Task: give the experimental result for C6H11O3N (P21, 42 atoms per cell, 120 K, diffraction).
Answer: conventional cell volume 336.8 Å³

Q: What conventional cell volume has been measured for H8C4NClO2F2 (P21/c, Z = 4, 223 K, diffraction)?
A: 682.1 Å³.

Task: give the experimental result for CO2 (cubic, CO2 type, Pa-3, 12 atoms per cell, 83 K).
Answer: conventional cell volume 173.3 Å³

Q: What conventional cell volume has been measured for PrInCu2 (Fm-3m, Z = 4, diffraction)?
A: 310.4 Å³.